Simulation summary

When monoclinic VI2 in P2/m is calculated with r2SCAN+rVV10, the atomic volume is 31.6 Å³ per atom.

When triclinic SnGa2BaTe6 in P1 is calculated with r2SCAN+rVV10, the atomic volume is 34.9 Å³ per atom.

We ran r2SCAN+SOC on tetragonal Ti2ZrHfN4 in I-4m2 and found that its density of states within about 0.2 eV of the Fermi energy is 0.386 states/eV per atom.

When trigonal Mg2SrAs2 in P-3m1 (lattice fixed to that of SrCd2As2) is calculated with HSE06@PBE, the theoretical Eg is 1.93 eV.

We ran DFT (LDA) on the (11-20) surface of HCdOCl in P63mc (3.7 Å film) and found that its conduction band minimum below the vacuum level is 4.43 eV.

When monoclinic Mn3CaGeO8 in Cm is calculated with DFT-r2SCAN, the density ρ is 4.72 g/cm3, the decomposition energy ΔEd (compound minus competing phases) is 27 meV atom⁻¹ and the E_coh is 5.18 eV atom⁻¹.

We ran DFT-HSE06 on monoclinic Sc2SrSe4 in P2/m and found that its theoretical Eg is 1.60 eV.

We ran DFT-r2SCAN on rhombohedral V4C2N in R-3m and found that its atomic volume is 9.7 Å³ per atom.

We ran PET-MAD-S 1.6+D3(BJ) (machine-learned potential) on a freestanding sheet of monoclinic Ga3Te2Se in Cm (2 ML) and found that its cleaving energy is 0.27 J m-2.

When rhombohedral perovskite AlBiO3 (-3% (0001) biaxial strain, out-of-plane dimension fixed) is calculated with RPBE, the harmonic average of the effective mass of holes over crystal directions is 1.579 mₑ.

When tetragonal Ba2GeO4 in I4/mmm is calculated with AM05, the theoretical Eg is 2.53 eV.

We ran DFT-PBEsol on rock-salt CaTe in Fm-3m (at 8 GPa) and found that its lattice parameter a is 5.999 Å, its density ρ is 5.160 g/cm3, its average distance from each atom to its closest neighbor is 2.999 Å, its shortest Ca–neighbor distance in the first coordination shell is 2.999 Å, its maximum distance from Ca to its first-shell neighbors is 2.999 Å and its relative volume change is -13.57 %. Experiment gives CaTe (B1, Fm-3m) at ambient pressure a density of 4.33 g/cm³. Experiment gives CaTe (NaCl type, Fm-3m) at ambient pressure a = 6.35 Å (298 K).

We ran SCAN on CsCl-type MoTa and found that its E_form is -0.21 eV atom⁻¹.

When VRh3Ge2 in P21/m is calculated with DFT-r2SCAN, the E_form is -0.51 eV atom⁻¹.

When rhombohedral InK3F6 in R-3 is calculated with DFT-r2SCAN, the magnetic moment is 0.00 μB per atom.

When tetragonal AlRu2Nb in P4/mmm is calculated with DFT (LDA), the atomic volume is 14.1 Å³ per atom. In experiments on AlRu2Nb (Fm-3m), the volume is 14.43 Å³/atom (diffraction).

When tetragonal VYO4 in I41/amd (gap: G0W0) is calculated with the Bethe-Salpeter equation (on r2SCAN's bands), the lowest singlet exciton binding energy from the Bethe–Salpeter equation is 1.250 eV, the splitting between the lowest singlet and the first non-dark singlet is 265 meV and the energy of the lowest singlet exciton relative to the lowest triplet is 414.4 meV.

When tetragonal NbVC in I-4m2 is calculated with DFT-PBEsol, the density ρ is 6.830 g/cm3, the average distance from each atom to its closest neighbor is 2.024 Å, the lattice parameter a is 4.235 Å, the unit cell dimension c is 8.451 Å and the average of the 3 shortest interatomic distances from the Nb site is 2.099 Å.

When tetragonal Al4PtRh2 in P4/mmm is calculated with DFT-PBE, the density ρ is 7.89 g/cm3, the decomposition energy ΔEd (compound minus competing phases) is 71 meV atom⁻¹, the E_coh is 5.31 eV atom⁻¹ and the D(EF) is 0.40 per eV per atom.

We ran r2SCAN on cubic GaN doped with magnesium to a concentration of 10^15.2 cm⁻³ and annealed at 800 °C after growth at 850 °C, anion share 0.9 and a hydrogen pressure of 10^−2 bar (remark: hydrogen from H2 or its compound with the anion, whichever gives it the lower chemical potential) and found that its EF (T = 300 K) is 0.285 eV and its EA − EV is 0.127 eV.

We ran DFT-r2SCAN on 9R Li and found that its electrical resistivity at 300 K is 9.2 μΩ cm. When Li (Im-3m) is measured, the resistivity is 8.55 μΩ cm (273 K, conductivity).

We ran DFT-r2SCAN on tetragonal AlMoP in I4mm and found that its magnetic moment is 0.00 μB per atom.

When orthorhombic Ag2Te in P212121 is calculated with DFT-PBE, the density ρ is 8.01 g/cm3, the decomposition energy ΔEd (compound minus competing phases) is 2 meV atom⁻¹, the E_coh is 2.55 eV atom⁻¹ and the D(EF) is 0.01 per eV per atom. In experiments on Ag2Te (P21/c), the density is 8.32 g/cm³ and the cohesive energy is 2.82 eV per atom (heats of formation).

When K2NiF5 in P4/mmm (kelvin: 600) is calculated with PBEsol+DMFT on the frontier bands at 600 K, paramagnetic, the PM-phase bandgap Eg with the frontier bands treated in DMFT is 4.8 eV, the long-lived local moment along one axis from paramagnetic DMFT on the frontier bands is 2.3 μB and the instantaneous local magnetic moment along one axis from DMFT on the frontier bands is 2.29 μB.